Computed values

Sr2CrN3 (space group P-1) by r²SCAN => stiffness matrix element C24 4.1 GPa, stiffness matrix element C25 4.3 GPa, stiffness matrix element C26 7.6 GPa, stiffness matrix element C34 13.5 GPa, stiffness matrix element C35 -4.9 GPa, stiffness matrix element C36 2.2 GPa
half-Heusler ScPdBi by r²SCAN => E_f -0.91 eV per atom
TaSbN2 (space group R-3m) by r2SCAN+rVV10 => crystal density 9.44 g cm⁻³, decomposition energy ΔE_d (compound minus competing phases) 241 meV per atom, cohesive energy per atom 5.82 eV per atom, density of states at the Fermi level 0.26 per eV per atom
FeF3 (space group R-3) by r2SCAN+U+rVV10 => average volume per atom 13.3 Å³ per atom; vs expt.: FeF3 (R-3c): volume = 12.98 Å³/atom (diffraction)